When C10H18N8NiO2 (P-1, 39 atoms per cell, 100 K, diffraction) is measured, the conventional cell volume is 338.7 Å³, or 8.68 Å³ per atom.